DFT results

Task: estimate the r2SCAN with HSE06 band edges result for a N dopant on a S site in perovskite calcium zirconium sulfide in Pnma, No. 62 (site 4c at 0.46 0.25 0.63, in the growth that favours it most).
Answer: formation energy with Fermi level in mid gap 1.71 eV

Task: estimate the DFT-r2SCAN result for Ag1 O6 Se2 Sr1 in C2/c, No. 15.
Answer: mean phonon frequency (Ag) 141 cm-1, mean phonon frequency (Sr) 122 cm-1, mean phonon frequency (Se) 246 cm-1 and mean phonon frequency (O) 410 cm-1

Task: estimate the rMGGAC result for α-lead monoxide (-1.5% uniaxial strain along [001]).
Answer: computed smallest direct gap 2.828 eV
Experimentally, unstrained PbO (P4/nmm) has a smallest direct gap of 2.84 eV (300 K, optical absorption).

Task: estimate the DFT-r2SCAN result for Ba1 Cu1 O8 Se2 in P-1, No. 2.
Answer: elastic constant (C45) 1.3 GPa, elastic constant (C46) -0.2 GPa and elastic constant (C56) -11.5 GPa

Task: estimate the LC-ωPBE result for Mg3 Nb6 O11 in P-3m1, No. 164 (+1.5% biaxial strain in the (10-10) plane).
Answer: computed smallest direct gap 6.710 eV

Task: estimate the r2SCAN + spin-orbit coupling result for hole-type charge carriers in S1 Si1 Th1 in I4/mmm, No. 139 (remark: The undoped crystal's own electrons and holes change the coefficient by 10 μV/K or more up to 10²¹ per cm³ at 300 K, up to 10²¹ at 600 K and up to 10²¹ at 900 K, and the second set's often at heavier doping and lower temperature too. Those values hang on the overlap, and on giving electrons and holes the same relaxation time. r2SCAN can close a real gap. HSE06 gives these bands no gap).
Answer: highest power factor over relaxation time (600 K) 92 ×10¹⁰ W/(m K² s)

Q: What does DFT-HSE06 give for In2 Zn1 Zr3 in P4/mmm, No. 123?
A: The volume is 21 Å³ per atom.

Q: What does r2SCAN+rVV10 give for As1 F1 Sr1 Zn1 in P4/nmm, No. 129?
A: The energy of formation is -2.1 eV per atom.

Q: What does r2SCAN+rVV10 give for Br6 Cd1 Cs1 Ru1 in C2, No. 5?
A: The mean electron mass is 16.00 electron masses.

Task: estimate the DD-RSH-CAM result for an O vacancy in inverse spinel magnesium orthostannate in Imma, No. 74 (site 8h at 0 0.02 0.24) (remark: further charges may be stable).
Answer: transition level above valence band (+2/+1) 3.82 eV, transition level below conduction band (+2/+1) 2.40 eV, transition level above valence band (+1/0) 4.08 eV and transition level below conduction band (+1/0) 2.13 eV

Q: What does DFT-r2SCAN give for N3 W1 Y1 in R3c, No. 161 (at 300 K)?
A: The median free path (heat carriers) is 38 nm, the median speed (heat carriers) is 3.3 km/s and the median lifetime (heat carriers) is 9.8 ps.

Task: estimate the DFT-r2SCAN result for N1 Rh1 Zr3 in Cmcm, No. 63.
Answer: resistivity at 300 K of a square wire 8 nm wide in r2SCAN, with any correction for spin-orbit coupling 43.3 μΩ cm, Drude lifetime of the electrons at 300 K 11.07 fs, phonon-limited resistivity at 77 K by Ziman's formula in r2SCAN, with any correction for spin-orbit coupling 6.59 μΩ cm, plasma energy in r2SCAN 3.16 eV, rise of the phonon-limited resistivity with temperature at 300 K in r2SCAN, with any correction for spin-orbit coupling 0.374 % per K and ratio of the highest to the lowest resistivity by direction in r2SCAN, with any correction for spin-orbit coupling 1.91

Task: estimate the DFT-r2SCAN result for Ba3 Cu2 Ho2 O10 Pt1 in C2/m, No. 12 (at 300 K).
Answer: frequency below which heat is carried (50%) 48 cm-1 and frequency below which heat is carried (90%) 152 cm-1

Task: estimate the DFT-r2SCAN result for C1 P1 Ru2 Tb1 in Cmcm, No. 63.
Answer: bulk modulus 205 GPa

Q: What does r2SCAN+rVV10 give for copper indium ditelluride in I-42d, No. 122?
A: The thermal pressure at 300 K (a) is 1.4 MPa/K, the thermal pressure at 300 K (b) is 1.4 MPa/K and the thermal pressure at 300 K (c) is 1.3 MPa/K.

Task: estimate the r2SCAN+U and HSE06 result for Nd2 Ni1 O4 in P42/ncm, No. 138.
Answer: strongest infrared line 261 cm-1, strongest infrared line's intensity 1096 km/mol, total infrared intensity 5378 km/mol and highest polar longitudinal frequency 696 cm-1

Q: What does DFT-r2SCAN give for Au3 Cs1 Si1 in C2/m, No. 12?
A: The states at the Fermi level per eV per atom of its element (Au 5d) is 0.066 and the states at the Fermi level per eV per atom of its element (Si 3p) is 0.45.

Task: estimate the DFT-r2SCAN result for ordered Hf0.25Zr0.5Ti0.25 in I-4m2, No. 119.
Answer: permittivity at 633 nm (ε1) -4.7 and permittivity at 633 nm (ε2) 18

Task: estimate the DFT-r2SCAN result for Al1 Ge3 Rh4 Y2 in P-4m2, No. 115.
Answer: electrons per atom (filled shells, Ge 4s) 1.3, band centre from the Fermi level (filled shells, Ge 4s) -9.50 eV, electrons per atom (filled shells, Ge 4p) 2.8 and band centre from the Fermi level (filled shells, Ge 4p) -3.72 eV

Q: What does MACE-MPA-0 (machine-learned potential) give for K1 Na1 O1 in Cmce, No. 64?
A: The volume is 21 Å³ per atom.

Task: estimate the DFT-r2SCAN result for Ag5 F4 I1 in C2/m, No. 12.
Answer: energy of formation -1.0 eV per atom

Task: estimate the r2SCAN+rVV10 result for the cubic ZrRu(100)/rhombohedral HgIn(01-12) interface.
Answer: work of separation 3.10 J/m², shortest distance across 2.73 Å and contact potential 0.04 eV

Q: What does DFT-r2SCAN give for Fe5 Mo1 V6 in Immm, No. 71?
A: The electrons per atom (filled shells, V 3d) is 3.9, the band centre from the Fermi level (filled shells, V 3d) is -2.27 eV, the electrons per atom (filled shells, Mo 4d) is 5.5, the band centre from the Fermi level (filled shells, Mo 4d) is -2.64 eV, the electrons per atom (filled shells, Fe 3d) is 6.7 and the band centre from the Fermi level (filled shells, Fe 3d) is -3.05 eV.

Task: estimate the DFT-r2SCAN result for Ca3 Hf2 O7 in Cmc21, No. 36.
Answer: lattice thermal conductivity in its best direction at 300 K by the Boltzmann equation in r2SCAN 4.20 W/(m K)

Task: estimate the r2SCAN+rVV10 result for Br6 Cd1 In4 in P4/mnc, No. 128.
Answer: highest phonon frequency 177 cm-1, highest longitudinal phonon frequency at gamma 176 cm-1, mean phonon frequency 73 cm-1, Debye temperature of the mean phonon frequency 140 K, widest phonon gap 23 cm-1 and zero point energy 13.6 meV/atom

Q: What does SevenNet-l3i5 (machine-learned potential) give for ordered BeS0.2Te0.8 in R3m, No. 160 (+1% biaxial strain in the (10-10) plane) (remark: without LO-TO splitting)?
A: The top optical phonon is 516 cm⁻¹.

Task: estimate the r2SCAN+U result for antifluorite Li5FeO4.
Answer: energy above hull 0.0 meV/atom and density 2.69 g/cm³

Q: What does DFT-r2SCAN give for B1 F4 Sn1 in P21/c, No. 14?
A: The sunlight absorbed by an opaque piece is 71 %, the daylight through a 10 nm film is 46 %, the width of hyperbolic range is 1.12 eV and the mean interband ε2 from 800 to 2500 nm is 6.7.

Task: estimate the DFT-r2SCAN result for Ag1 Ga4 Sc1 in Immm, No. 71.
Answer: colour CIELAB (L*) 84, colour CIELAB (a*) -1, colour CIELAB (b*) 0.00 and colour CIELAB (C*) 1

Q: What does DFT-r2SCAN give for In1 Zr2 in C2/m, No. 12?
A: The interband ε2 (0.5 eV) is 51, the interband ε2 (0.75 eV) is 43, the interband ε2 (1 eV) is 34, the interband ε2 (1.25 eV) is 28, the interband ε2 (1.5 eV) is 27 and the interband ε2 (2 eV) is 24.

Q: What does DFT-PBEsol give for Hg1 Mg2 S2 Te1 in Imm2, No. 44?
A: The energy of formation is -0.9 eV per atom.

Q: What does r2SCAN+rVV10 with HSE06 band edges give for a Mg vacancy in Cd1 Mg2 S2 Se1 in Cmc21, No. 36 (in the growth that favours it most) (remark: further charges may be stable)?
A: The formation energy with Fermi level at valence band top (charge -2) is 5.58 eV.